Q: What does r2SCAN give for AlCuSeTe [I212121, no. 24]?
A: The cell volume per atom is 24.4 Å^3/atom.

Task: estimate the r2SCAN+rVV10 result for Ag2RuBr6 [R-3].
Answer: cell volume per atom 26.0 Å^3/atom

Task: estimate the r2SCAN result for NiCs2H6 [Fm-3m, no. 225].
Answer: cell volume per atom 18.8 Å^3/atom

Task: estimate the r2SCAN result for Al5Rh4Ta [P4/mmm, no. 123].
Answer: cell volume per atom 13.9 Å^3/atom

Q: What does r2SCAN+U give for Cs3MnO4 [Pnma]?
A: The cell volume per atom is 22.8 Å^3/atom.

Task: estimate the PBEsol result for Pt3Co3Mo2CrTa3 [P-1, no. 2].
Answer: cell volume per atom 14.0 Å^3/atom

Q: What does PBEsol give for Mo3V5 [P4/mmm, no. 123] (uniaxial strain ∥ [001]: +1.2%)?
A: The cell volume per atom is 13.9 Å^3/atom.

Task: estimate the HSE06 result for Mo4TiNb [Cmmm, no. 65].
Answer: cell volume per atom 15.8 Å^3/atom

Q: What does PBEsol give for SnSi7C2Ge6 [R3m, no. 160] (+0.8% isotropic strain within the (0001) plane)?
A: The cell volume per atom is 19.3 Å^3/atom.

Q: What does r2SCAN+rVV10 give for SnInCu2Pd2 [I4mm, no. 107] (-0.8% isotropic strain within the (110) plane)?
A: The cell volume per atom is 16.2 Å^3/atom.

Task: estimate the r2SCAN+SOC result for C16 Zr2Ni [I4/mcm].
Answer: cell volume per atom 18.3 Å^3/atom
In the lab, Zr2Ni (I4/mcm) shows a volume of 18.47 Å³/atom (diffraction).

Task: estimate the Stillinger-Weber (force field) result for Zn3Hg2Se4Te [Imm2, no. 44].
Answer: cell volume per atom 25.8 Å^3/atom

Task: estimate the r2SCAN result for Cu2Ba3O5 [Cm, no. 8].
Answer: cell volume per atom 17.4 Å^3/atom

Q: What does HSE06 give for Zn4SSeTe2 [I-42m, no. 121]?
A: The cell volume per atom is 25.1 Å^3/atom.

Task: estimate the r2SCAN result for SiSeBr2 [Pna21, no. 33].
Answer: cell volume per atom 33.4 Å^3/atom

Q: What does r2SCAN0 give for Al7PtF24 [C2/m, no. 12]?
A: The cell volume per atom is 11.7 Å^3/atom.